Simulation summary

LaMn2Ge2 (I4/mmm) / r²SCAN / CV at 50 K: 38.5 J/(mol K) / CV at 100 K: 83.0 J/(mol K) / CV at 200 K: 111.5 J/(mol K) / CV at 298 K: 118.5 J/(mol K) / CV at 600 K: 123.0 J/(mol K) / CV at 1000 K: 124.0 J/(mol K)
monoclinic Sr2CuGa (P21/m) / r²SCAN / energy above the convex hull: 37 meV/atom / cohesive energy per atom: 2.84 eV per atom / total DOS at the Fermi energy: 0.50 per eV per atom / bare Sommerfeld coefficient: 4.72 mJ/(mol K²) / calculated density: 4.32 g/cm^3
hexagonal La2CoCuGe2 (P-6m2) / PBEsol+DMFT / electronic specific heat coefficient: 15.426 mJ/(mol K²)
orthorhombic Hf5Ga6 (Cmmm) / r²SCAN / energy above the convex hull: 41 meV/atom / cohesive energy per atom: 4.98 eV per atom / total DOS at the Fermi energy: 0.45 per eV per atom / bare Sommerfeld coefficient: 11.6 mJ/(mol K²) / calculated density: 10.88 g/cm^3 / formation enthalpy with spin-orbit coupling: -0.543 eV per atom
tetragonal Ni3Zn2Ga (P4/mmm) / r²SCAN / energy above the convex hull: 14 meV/atom / cohesive energy per atom: 3.59 eV per atom / total DOS at the Fermi energy: 0.44 per eV per atom / bare Sommerfeld coefficient: 6.24 mJ/(mol K²) / calculated density: 8.91 g/cm^3
monoclinic UFeZn2 (P21/m) / r²SCAN, harmonic / edge wavenumber ratio ν_high/ν_low for the first gap in the r2SCAN lattice vibration spectrum (1 in the absence of a gap): 1.04 / r2SCAN ZPE: 29.6 meV/atom / entropy of lattice vibrations at 298 K at the r2SCAN level: 138.8 J/(mol K)
cubic FeMgIn3 (Pm-3m) / PBEsol+DMFT (remark: not the ground state) / electronic specific heat coefficient: 11.025 mJ/(mol K²)
CaSc3Pd8 (R3m) / r²SCAN / energy above the convex hull: 192 meV/atom / cohesive energy per atom: 4.59 eV per atom / total DOS at the Fermi energy: 0.52 per eV per atom / bare Sommerfeld coefficient: 14.6 mJ/(mol K²) / calculated density: 8.08 g/cm^3
MoN (Pm-3m) / PBEsol+DMFT / electronic specific heat coefficient: 2.262 mJ/(mol K²)
tetragonal AuSn3P2 (I4/mmm) / r²SCAN / energy above the convex hull: 61 meV/atom / cohesive energy per atom: 3.35 eV per atom / total DOS at the Fermi energy: 0.40 per eV per atom / bare Sommerfeld coefficient: 5.64 mJ/(mol K²) / calculated density: 7.76 g/cm^3 / formation enthalpy with spin-orbit coupling: -0.020 eV per atom
rhombohedral Ba2Pd7 (R-3m) / a learned potential, harmonic, at constant volume, without any electrons' part, on a structure that the potential relaxed and DFT didn't / harmonic phonon heat capacity at 298 K calculated with a machine-learned potential: 217.8 J/(mol K)
B2 YZn / r²SCAN / vibrational entropy at 50 K: 11.6 J/(mol K) / vibrational entropy at 100 K: 34.0 J/(mol K) / vibrational entropy at 200 K: 64.4 J/(mol K) / vibrational entropy at 298 K: 83.6 J/(mol K) / vibrational entropy at 600 K: 118.0 J/(mol K) / vibrational entropy at 1000 K: 143.4 J/(mol K)
FePd3Sb8 (R-3) / r²SCAN / energy above the convex hull: 47 meV/atom / cohesive energy per atom: 3.32 eV per atom / total DOS at the Fermi energy: 0.28 per eV per atom / bare Sommerfeld coefficient: 7.9 mJ/(mol K²) / calculated density: 8.15 g/cm^3 / formation enthalpy with spin-orbit coupling: -0.210 eV per atom
cubic ScAu2Sn (Fm-3m) / r²SCAN / energy above the convex hull: 108 meV/atom / cohesive energy per atom: 4.11 eV per atom / total DOS at the Fermi energy: 0.33 per eV per atom / bare Sommerfeld coefficient: 3.12 mJ/(mol K²) / calculated density: 11.81 g/cm^3 / formation enthalpy with spin-orbit coupling: -0.577 eV per atom
tetragonal ScNiGa5 (P4/mmm) / PBEsol+DMFT / electronic specific heat coefficient: 6.027 mJ/(mol K²)
tetragonal Sr5AuZn4 (P4/mmm) / r²SCAN / energy above the convex hull: 51 meV/atom / cohesive energy per atom: 2.11 eV per atom / total DOS at the Fermi energy: 0.68 per eV per atom / bare Sommerfeld coefficient: 16.0 mJ/(mol K²) / calculated density: 5.15 g/cm^3 / formation enthalpy with spin-orbit coupling: -0.279 eV per atom
rhombohedral scandium(III) selenide (Sc2Se3) (R-3m) / r²SCAN+rVV10 / CV at 50 K: 36.5 J/(mol K) / CV at 100 K: 79.0 J/(mol K) / CV at 200 K: 109.0 J/(mol K) / CV at 298 K: 117.0 J/(mol K) / CV at 600 K: 123.0 J/(mol K) / CV at 1000 K: 124.0 J/(mol K)
monoclinic La3AcRu (C2/m) / r²SCAN / energy above the convex hull: 0.0 meV/atom / cohesive energy per atom: 4.56 eV per atom / total DOS at the Fermi energy: 1.08 per eV per atom / bare Sommerfeld coefficient: 12.70 mJ/(mol K²) / calculated density: 6.88 g/cm^3 / formation enthalpy with spin-orbit coupling: -0.234 eV per atom
cubic TiFeRuSn (F-43m) / r²SCAN / CV at 50 K: 15.6 J/(mol K) / CV at 100 K: 52.4 J/(mol K) / CV at 200 K: 83.2 J/(mol K) / CV at 298 K: 92.0 J/(mol K) / CV at 600 K: 97.6 J/(mol K) / CV at 1000 K: 99.2 J/(mol K)
tetragonal BaCo2B2 (I4/mmm) / r²SCAN / energy above the convex hull: 12 meV/atom / cohesive energy per atom: 5.00 eV per atom / total DOS at the Fermi energy: 0.34 per eV per atom / bare Sommerfeld coefficient: 3.95 mJ/(mol K²) / calculated density: 6.16 g/cm^3
Sr4RhO6 (R-3c) / r²SCAN / vibrational entropy at 50 K: 18 J/(mol K) / vibrational entropy at 100 K: 70 J/(mol K) / vibrational entropy at 200 K: 179 J/(mol K) / vibrational entropy at 298 K: 265 J/(mol K) / vibrational entropy at 600 K: 440 J/(mol K) / vibrational entropy at 1000 K: 576 J/(mol K)
orthorhombic Ti2ZnIn2 (Cmmm) / r²SCAN / energy above the convex hull: 90 meV/atom / cohesive energy per atom: 3.31 eV per atom / total DOS at the Fermi energy: 0.54 per eV per atom / bare Sommerfeld coefficient: 6.35 mJ/(mol K²) / calculated density: 6.88 g/cm^3
monoclinic Ta2PdSe6 (C2/m) / r²SCAN+rVV10 / energy above the convex hull: 0.0 meV/atom / cohesive energy per atom: 4.93 eV per atom / total DOS at the Fermi energy: 0.14 per eV per atom / bare Sommerfeld coefficient: 2.97 mJ/(mol K²) / calculated density: 7.79 g/cm^3 / formation enthalpy with spin-orbit coupling: -0.781 eV per atom; vs lab value: Sommerfeld coefficient = 6.399 mJ/(mol K²) (by relaxation calorimetry, on a polycrystal)
monoclinic BaAu4 (C2/m) / r²SCAN / energy above the convex hull: 43 meV/atom / cohesive energy per atom: 3.65 eV per atom / total DOS at the Fermi energy: 0.25 per eV per atom / bare Sommerfeld coefficient: 2.95 mJ/(mol K²) / calculated density: 12.52 g/cm^3 / formation enthalpy with spin-orbit coupling: -0.497 eV per atom
orthorhombic CaNi5Sn3 (Cmcm) / r²SCAN / energy above the convex hull: 85 meV/atom / cohesive energy per atom: 4.12 eV per atom / total DOS at the Fermi energy: 0.58 per eV per atom / bare Sommerfeld coefficient: 12.33 mJ/(mol K²) / calculated density: 7.42 g/cm^3 / formation enthalpy with spin-orbit coupling: -0.216 eV per atom
MnAl (Pm-3m) / PBEsol+DMFT / electronic specific heat coefficient: 43.18 mJ/(mol K²)
orthorhombic TaVCN (Imm2) / PBEsol+DMFT / electronic specific heat coefficient: 8.812 mJ/(mol K²)
glassy Si48Se52 (at.%) / r²SCAN+rVV10 (remark: a learned potential made the glass) / vibrational entropy S_vib at 300 K: 3.73 k_B per atom / zero point energy EZP: 44.0 meV/atom
orthorhombic barium nonahydridorhenate (BaReH9) (Cmcm) / r²SCAN / vibrational entropy at 50 K: 24 J/(mol K) / vibrational entropy at 100 K: 55 J/(mol K) / vibrational entropy at 200 K: 103 J/(mol K) / vibrational entropy at 298 K: 142 J/(mol K) / vibrational entropy at 600 K: 242 J/(mol K) / vibrational entropy at 1000 K: 344 J/(mol K)
Fe14CoSi (Cmmm) / r²SCAN / energy above the convex hull: 14 meV/atom / cohesive energy per atom: 4.76 eV per atom / total DOS at the Fermi energy: 0.52 per eV per atom / bare Sommerfeld coefficient: 19.8 mJ/(mol K²) / calculated density: 7.78 g/cm^3
monoclinic Mn5O8 (C2/m) / harmonic phonons (r²SCAN+U, with PBEsol+U's Born charges) / S_vib (298 K, r2SCAN+U): 204 J/(mol K) / vibrational heat capacity Cv at 298 K from r2SCAN+U harmonic phonons: 235 J/(mol K) / wavenumber of the softest cell-doubling mode from r²SCAN+U (negative when imaginary): 61 cm^-1 / first phononic bandgap edge ratio f_upper/f_lower from r2SCAN+U (1 when there is no gap): 1 / highest Γ-point phonon frequency without LO-TO splitting (r2SCAN+U): 694 cm^-1 / r2SCAN+U most negative phonon frequency (0 if no imaginary modes): 0 cm^-1
cubic WRu (Pm-3m), at the lattice parameters of TiRu / PBEsol+DMFT / electronic specific heat coefficient: 13.406 mJ/(mol K²)